{"formula": "AlGaFe", "sg": "I4mm, tetragonal", "xc": "r2SCAN", "B/G": 1.26, "longitudinal acoustic velocity [km s⁻¹]": 6.22, "sound velocity vT (shear mode) [km s⁻¹]": 3.86, "average sound velocity [km s⁻¹]": 4.26, "characteristic Debye temperature Θ [K]": 540, "lower limit of lattice thermal conductivity [W/m·K]": 1.4}
{"formula": "W4VTa", "sg": "P4/mmm, tetragonal", "xc": "r2SCAN", "absorption cross section per unit volume of a small sphere in water from 400 to 700 nm [μm²/μm³]": 11, "absorption cross section per unit volume of a small sphere in water from 700 to 1350 nm [μm²/μm³]": 4.3}
{"formula": "CsNpCuS3", "sg": "Cmcm", "xc": "TM", "calculated electronic band gap [eV]": 0.33}
{"formula": "monazite-type bismuth orthoarsenate", "xc": "r²SCAN with independent particles and HSE06's gap, at 589 nm", "Δn at 589 nm (for hν < direct Eg)": 0.078, "refractive index at 589 nm (for photon energies below the direct gap)": 2.10}
{"formula": "amorphous Sb37Ge23Te40", "xc": "r²SCAN+rVV10", "remark": "a learned potential made the glass; its conductivities tend to be high", "glass-limit thermal conductivity at room temperature from Cahill's formula [W/m·K]": 0.28, "κ_min (Cahill-Pohl, high-T limit) [W/m·K]": 0.28, "compressional wave velocity [km s⁻¹]": 2.48, "transverse sound speed cT [km s⁻¹]": 1.34}
{"formula": "AlPbAtO6", "sg": "P312, trigonal", "xc": "r²SCAN shifted to the HSE06 gap", "ordinary refractive index at 589 nm": 2.71, "RI at 589 nm (along c)": 2.43}
{"formula": "Sc3As2Te", "sg": "I4/mmm, tetragonal", "xc": "r2SCAN", "phonon energy at 50% accumulation of the 77 K electrical resistivity [meV]": 17}
{"formula": "Ba3GaB3O9", "sg": "R-3, rhombohedral", "xc": "r2SCAN", "centroid of the Ba-projected phonon DOS [cm⁻¹]": 110, "centroid of the Ga-projected phonon DOS [cm⁻¹]": 219, "centroid of the B-projected phonon DOS [cm⁻¹]": 884, "centroid of the O-projected phonon DOS [cm⁻¹]": 466}
{"formula": "In4CuAg3Te8(101) slab", "sg": "P-4, tetragonal", "case": "top layer AgCu, then 2 Te and Ag, from the bulk band edges", "xc": "r²SCAN+rVV10", "surface ionisation energy [eV]": 5.08}
{"formula": "Al2GaN2P", "sg": "P3m1, trigonal", "case": "-2.25% uniaxial strain along [11-20], other dimensions held", "xc": "r²SCAN-L", "calculated electronic band gap [eV]": 0.00}
{"formula": "Ca3IrIn3Ge2", "sg": "P-62m", "xc": "r2SCAN", "mean Bader charge on calcium atoms [e]": 1.37, "mean Bader charge on iridium atoms [e]": -1.65, "mean Bader charge on indium atoms [e]": 0.13, "mean Bader charge on germanium atoms [e]": -1.41}
{"formula": "SnAu2K2S4", "sg": "P-1, triclinic", "case": "antimony dopant on a tin site", "xc": "r²SCAN+rVV10 with HSE06 band edges", "ε(+/0) − Ev [eV]": 1.41, "Ec − ε(+/0) [eV]": 1.25, "ε(0/-) − Ev [eV]": 1.74, "Ec − ε(0/-) [eV]": 0.93}
{"formula": "GaAg5Mg", "sg": "P4/mmm, tetragonal", "xc": "r2SCAN", "imaginary part of the interband dielectric function at 0.5 eV": 46, "imaginary part of the interband dielectric function at 0.75 eV": 27, "imaginary part of the interband dielectric function at 1 eV": 24, "imaginary part of the interband dielectric function at 1.25 eV": 19, "imaginary part of the interband dielectric function at 1.5 eV": 14, "imaginary part of the interband dielectric function at 2 eV": 6.7}
{"formula": "Ga3InP3As", "sg": "R3m, rhombohedral", "xc": "r2SCAN", "lowest zone-center optical phonon frequency (negative if imaginary) [cm⁻¹]": 46.31}
{"formula": "Cs8As2Te", "sg": "Immm, orthorhombic", "xc": "r²SCAN+rVV10", "avg. Bader vol. (Cs) [Å³]": 39.7, "avg. Bader vol. (As) [Å³]": 54.8, "avg. Bader vol. (Te) [Å³]": 60.8}
{"formula": "Sc2Y6La", "sg": "P-62m, hexagonal", "xc": "r2SCAN", "La 5d projected DOS at the Fermi level (states/eV per La atom)": 1.02, "La 4f projected DOS at the Fermi level (states/eV per La atom)": 0.11, "Y 4d projected DOS at the Fermi level (states/eV per Y atom)": 1.03, "Sc 3d projected DOS at the Fermi level (states/eV per Sc atom)": 1.31}
{"formula": "ZnPtIrSc", "sg": "Pmmm, orthorhombic", "xc": "r2SCAN", "DOS(EF) [per eV per atom]": 0.18}
{"formula": "Rh5NiMg6", "sg": "Immm, orthorhombic", "xc": "r2SCAN", "resistivity–mean free path product along the worst axis [×10⁻¹⁶ Ω m²]": 11.0}
{"formula": "Ga2Ni5Co", "sg": "Pbam, orthorhombic", "xc": "r2SCAN", "mean Bader charge on cobalt atoms [e]": 0.11, "mean Bader charge on nickel atoms [e]": -0.19, "mean Bader charge on gallium atoms [e]": 0.42}
{"formula": "K5Cl4F", "sg": "I4/mmm, tetragonal", "xc": "r²SCAN+rVV10", "shortest K–F bond length [Å]": 2.72, "shortest K–Cl bond length [Å]": 2.95}
{"formula": "ordered In0.6Al0.4P", "sg": "R3m, rhombohedral", "xc": "HSE06", "photon energy at which the absorption coefficient reaches 10 μm⁻¹ [eV]": 3.159, "spectral reflectance at 589 nm [%]": 27.23, "refractive index n (λ = 589 nm)": 3.183, "imaginary part of the refractive index at 589 nm": 0.003, "refractive index n (λ = 193 nm)": 1.908, "imaginary part of the refractive index at 193 nm": 2.836}
{"formula": "PaYTl2Se4", "sg": "P2/m, monoclinic", "xc": "r²SCAN+rVV10", "abs(m_spin) on Pa (SOC) [μB]": 1.16}
{"formula": "Co3GeSi2", "sg": "P6/mmm, hexagonal", "xc": "r2SCAN", "ε′(633 nm)": -2.7, "imaginary permittivity ε″ at 633 nm": 20}
{"formula": "AuSn", "sg": "Fddd", "xc": "r2SCAN", "heat of formation [eV per atom]": -0.09, "experiment": "AuSn (P63/mmc): formation enthalpy = -30.5 kJ/mol (at 273 K, by metal solution calorimetry)"}